- Mg2Sr (C14, P63/mmc, 12 atoms per cell): unit cell volume (experimental) 376.8 Å³, or 31.40 Å³ per atom
- BaDy2CuO5 (Pnma, 36 atoms per cell, diffraction): unit cell volume (experimental) 497.3 Å³, or 13.81 Å³ per atom
- InN (wurtzite, P63mc, 4 atoms per cell): unit cell volume (experimental) 62.29 Å³, or 15.57 Å³ per atom
- AlPO4 (berlinite, P3121, 18 atoms per cell): unit cell volume (experimental) 231.6 Å³, or 12.87 Å³ per atom